Measured properties

When Kr (fcc, Fm-3m, 4 atoms per cell, below -157.39 C) is measured, the unit-cell volume is 196.1 Å³, or 49.03 Å³ per atom. Researchers measured Cr5Si3 (tetragonal, I4/mcm, 32 atoms per cell) and found that its unit-cell volume is 389.3 Å³, or 12.17 Å³ per atom. Researchers measured CeRuGe (P4/nmm, 6 atoms per cell, polycrystal, X-ray powder diffraction) and found that its unit-cell volume is 126.6 Å³, or 21.10 Å³ per atom. Researchers measured ThAs8O18 (C2/c, Z = 4, 293 K, diffraction) and found that its unit-cell volume is 1623 Å³, or 15.02 Å³ per atom. When ZrCuHg2 (F-43m, Z = 4, diffraction) is measured, the unit-cell volume is 337.2 Å³, or 21.07 Å³ per atom. Researchers measured BaBiO2I (Cmcm, Z = 4, diffraction) and found that its unit-cell volume is 493.8 Å³, or 24.69 Å³ per atom. When MnZn2SiH2O6 (P21/c, 48 atoms per cell, diffraction) is measured, the unit-cell volume is 508.7 Å³, or 10.60 Å³ per atom. Researchers measured RbVP2O8 (P21/c, 48 atoms per cell, diffraction) and found that its unit-cell volume is 686.6 Å³, or 14.31 Å³ per atom.